Compound  Space group  Case  Functional  Remark  Result  measured
LiRhSe2  No. 164  -  HSE06  -  theoretical minimum direct band gap 1.42 eV  -
Tl3TaS4  No. 215  -  HSEsol  -  theoretical minimum direct band gap 2.13 eV; ρ 5.52 g/cc  Tl3TaS4 (I-43m): band gap = 2.6 eV
3C-gallium(III) phosphide  -  under 1.5 GPa  r²SCAN  -  theoretical minimum direct band gap 2.429 eV  GaP (zincblende, F-43m) at ambient pressure: smallest direct gap = 2.8 eV (Γ15v to Γ1c)
HfSi2C3  No. 186  -  PBEsol  -  lowest Γ-point phonon frequency excluding acoustic modes (imaginary reported as negative) -36.36 cm-1  -
Cs4FeS2I2  No. 71  -  a learned potential, quasi-harmonic to first order, on a structure that the potential relaxed and DFT didn't  -  mean linear thermal expansivity at 300 K calculated with a machine-learned force field (MLFF) 43.8 ×10⁻⁶ K⁻¹; average Grüneisen parameter at 300 K from a machine-learning potential 1.72; thermal pressure coefficient at 300 K from a machine-learning potential 1.71 MPa/K; axial thermal expansivity along a at T = 300 K using a machine-learned force field 43.7 ×10⁻⁶ K⁻¹; α_b (300 K, MLIP) 45.3 ×10⁻⁶ K⁻¹; axial thermal expansivity (1/c)(dc/dT) at 300 K from an ML potential 42.5 ×10⁻⁶ K⁻¹  -
Li2PtH2  No. 71  -  r²SCAN  -  E_form -0.55 eV/atom  -
LaRhZn2Al2  No. 65  -  r²SCAN  -  r2SCAN resistivity of a square wire of width 8 nm at 300 K 36.7 μΩ·cm  -
Mo2ReS3Se3  No. 8  nanosheet, 2 layers thick  PBE+D3(BJ)  -  cleavage energy E_cl 0.62 J/m2  -
In2AlGaN4  I-4  1 + 1 superlattice  HSE06@PBE  -  theoretical energy gap 1.88 eV  -
Rb2CuC3  No. 160  -  HSE06  -  E_form 0.30 eV/atom  -
YIr2Si2  I4/mmm  -  anisotropic Eliashberg theory in PBEsol  -  superconducting critical temperature T_c (anisotropic Migdal–Eliashberg) 0.0 K  YIr2Si2 (P4/nmm): superconducting temperature = 2.52 K (by heat capacity, on a polycrystal)
KO3Br  No. 160  -  HSE06@PBE  -  theoretical energy gap 4.86 eV  -
Be2PI  No. 59  -  r²SCAN+rVV10  -  magnetic moment per atom 0.00 μ_B/atom  -
AcPo  Fm-3m  -  r²SCAN+rVV10  -  E_form -1.42 eV/atom  -
Rb2PbGeBr6  No. 4  -  HSE06  -  theoretical minimum direct band gap 2.84 eV  -
CoNiAl  No. 164  -  r²SCAN  -  site magnetic moment (max.) 2.03 μ_B; saturation magnetisation μ_0M_s 0.00 T; absolute DOS spin polarization at E_F 0.0 %  -
LaRhSi  No. 129  -  r²SCAN+rVV10  -  site magnetic moment (max.) 0.06 μ_B; saturation magnetisation μ_0M_s 0.03 T; absolute DOS spin polarization at E_F 70 %; FM stabilisation energy against the most favourable competing order 5 meV per magnetic atom  -
LiNbN2  I41/amd  -  HSE06  -  theoretical energy gap 0.33 eV  -
GeO(SO4)  No. 15  H interstitial defect (H_i)  the study of a defect (r²SCAN, against HSE06's band edges, with one trapped carrier's self-interaction removed)  -  defect formation energy (DFE) with E_F at the center of the band gap, under defect-favoring growth conditions 0.09 eV  -
KNb2S4  P-6m2  -  r²SCAN+rVV10  -  site magnetic moment (max.) 0.13 μ_B; absolute DOS spin polarization at E_F 41 %  -
ordered Ge0.25Si0.75  No. 42  (1 0 0) slab, 5.8 Å film with H-terminated surfaces  PBE  -  surface electron affinity 3.44 eV  -
MoSBr  No. 216  -  optB86b-vdW  -  E_form -0.83 eV/atom  -
barium azide  No. 166  -  HSE06  -  optical permittivity ε_opt 2.68; lowest optical phonon frequency ω_opt(Γ) 75 cm-1; highest Γ-point phonon frequency including LO–TO splitting 2316 cm-1  -
Nb2Hf2C3  No. 139  -  r²SCAN  without LO-TO splitting  highest Γ-point phonon frequency 702 cm-1  -